Calculated properties

MgNi2Fe3Sb(PO4)6 in P1 by r2SCAN+U -> absolute value of eQV_zz/h at the antimony nucleus 54.4 MHz, highest NQR transition frequency for Sb 15.9 MHz
IrRuNiNb in Pmmm, no. 47 by r²SCAN -> absolute value of eQV_zz/h at the nickel nucleus 4.05 MHz, highest NQR transition frequency for Ni 2.05 MHz, principal component of the electric field gradient at the ruthenium site 5.95 ×10²¹ V/m², absolute value of eQV_zz/h at the ruthenium nucleus 66.2 MHz, highest NQR transition frequency for Ru 19.1 MHz
CaPd2Ag3 in P6/mmm by r²SCAN -> absolute value of eQV_zz/h at the palladium nucleus 61.8 MHz, highest NQR transition frequency for Pd 18.6 MHz, principal component of the electric field gradient at the silver site 9.75 ×10²¹ V/m², asymmetry parameter of the electric field gradient at Ag 0.53
LiInMo2O8 in P21/c by r²SCAN -> absolute value of eQV_zz/h at the indium nucleus 50.9 MHz, highest NQR transition frequency for In 7.83 MHz
Fe<sub>3</sub>VNb<sub>2</sub> in P6<sub>3</sub>/mmc, no. 194 by r²SCAN -> absolute value of eQV_zz/h at the vanadium nucleus 3.45 MHz, highest NQR transition frequency for V 0.739 MHz, principal component of the electric field gradient at the iron site -3.14 ×10²¹ V/m², asymmetry parameter of the electric field gradient at Fe 0.21
GaPt<sub>2</sub>Sb in P-6m2, no. 187 by r²SCAN -> absolute value of eQV_zz/h at the antimony nucleus 40.9 MHz, highest NQR transition frequency for Sb 12.3 MHz
Au<sub>2</sub>SrBr<sub>8</sub> in I422, no. 97 by r2SCAN+rVV10 -> absolute value of eQV_zz/h at the bromine nucleus 442 MHz, highest NQR transition frequency for Br 223 MHz
Ca3Zr3WN8 in R-3m by r²SCAN -> absolute value of eQV_zz/h at the zirconium nucleus 20.5 MHz, highest NQR transition frequency for Zr 5.77 MHz, principal component of the electric field gradient at the tungsten site 3.23 ×10²¹ V/m², asymmetry parameter of the electric field gradient at W 0.00
NiRuS4 in P21/c by r²SCAN -> absolute value of eQV_zz/h at the ruthenium nucleus 42.7 MHz, highest NQR transition frequency for Ru 12.7 MHz
C<sub>22</sub>H<sub>36</sub>N<sub>2</sub>O<sub>8</sub>S<sub>2</sub> in P-1, no. 2 by r2SCAN+rVV10 -> absolute value of eQV_zz/h at the sulfur nucleus 2.10 MHz, highest NQR transition frequency for S 1.06 MHz
Br2Ga2I6Pd in #12 by r2SCAN+rVV10 -> absolute value of eQV_zz/h at the bromine nucleus 328 MHz, highest NQR transition frequency for Br 164 MHz
LaCo3B in Imma by r²SCAN -> absolute value of eQV_zz/h at the boron nucleus 0.853 MHz, highest NQR transition frequency for B 0.428 MHz
Cs2RbTl3I6 in C2/m by r2SCAN+rVV10 -> absolute value of eQV_zz/h at the rubidium nucleus 4.40 MHz, highest NQR transition frequency for Rb 2.22 MHz
GaPt<sub>6</sub>Sc in P4/mmm, no. 123 by r²SCAN -> absolute value of eQV_zz/h at the gallium nucleus 0.540 MHz, highest NQR transition frequency for Ga 0.270 MHz
Cs2NaAu3(CN)6 in P63/mmc by r²SCAN -> absolute value of eQV_zz/h at the sodium nucleus 0.310 MHz, highest NQR transition frequency for Na 0.155 MHz, asymmetry parameter of the electric field gradient at C 0.00, principal component of the electric field gradient at the nitrogen site -7.87 ×10²¹ V/m², asymmetry parameter of the electric field gradient at N 0.13
Fe<sub>3</sub>MnSc<sub>2</sub> in P6<sub>3</sub>/mmc, no. 194 by r²SCAN -> absolute value of eQV_zz/h at the manganese nucleus 25.2 MHz, highest NQR transition frequency for Mn 7.56 MHz, principal component of the electric field gradient at the iron site -5.02 ×10²¹ V/m², asymmetry parameter of the electric field gradient at Fe 0.59
InVTi<sub>6</sub> in R-3m, no. 166 by r²SCAN -> absolute value of eQV_zz/h at the indium nucleus 8.26 MHz, highest NQR transition frequency for In 1.38 MHz
CoBa<sub>2</sub>TeO<sub>6</sub> in Fm-3m, no. 225 by r2SCAN+U -> absolute value of eQV_zz/h at the cobalt nucleus 80.5 MHz, highest NQR transition frequency for Co 17.2 MHz, principal component of the electric field gradient at the tellurium site -0.24 ×10²¹ V/m², asymmetry parameter of the electric field gradient at Te 0.72, principal component of the electric field gradient at the oxygen site 12.8 ×10²¹ V/m², asymmetry parameter of the electric field gradient at O 0.04
Bi<sub>2</sub>NdO<sub>4</sub>I in P4/mmm, no. 123 by r²SCAN -> absolute value of eQV_zz/h at the oxygen nucleus 4.64 MHz, highest NQR transition frequency for O 1.27 MHz, principal component of the electric field gradient at the iodine site 9.58 ×10²¹ V/m², asymmetry parameter of the electric field gradient at I 0.00, absolute value of eQV_zz/h at the iodine nucleus 159 MHz, highest NQR transition frequency for I 47.8 MHz
β-MgSO<sub>4</sub> by r²SCAN -> absolute value of eQV_zz/h at the sulfur nucleus 1.57 MHz, highest NQR transition frequency for S 0.806 MHz; vs experiment: MgSO4 (Cmcm): quadrupole coupling 2.14 MHz (for S, for ³³S, by solid-state NMR)
Al<sub>2</sub>IrCo in P4/mmm, no. 123 by r²SCAN -> absolute value of eQV_zz/h at the aluminum nucleus 0.377 MHz, highest NQR transition frequency for Al 0.113 MHz
CaLa2Pd4Ga2 in C2/m by r²SCAN -> absolute value of eQV_zz/h at the lanthanum nucleus 31.5 MHz, highest NQR transition frequency for La 6.75 MHz, principal component of the electric field gradient at the gallium site 9.07 ×10²¹ V/m², asymmetry parameter of the electric field gradient at Ga 0.15, absolute value of eQV_zz/h at the gallium nucleus 37.5 MHz, highest NQR transition frequency for Ga 18.8 MHz
Cu<sub>2</sub>Y<sub>6</sub>S in P2<sub>1</sub>/c, no. 14 by r²SCAN -> absolute value of eQV_zz/h at the sulfur nucleus 1.13 MHz, highest NQR transition frequency for S 0.632 MHz
La<sub>3</sub>SbS<sub>2</sub> in Immm, no. 71 by r2SCAN+rVV10 -> absolute value of eQV_zz/h at the sulfur nucleus 1.81 MHz, highest NQR transition frequency for S 0.943 MHz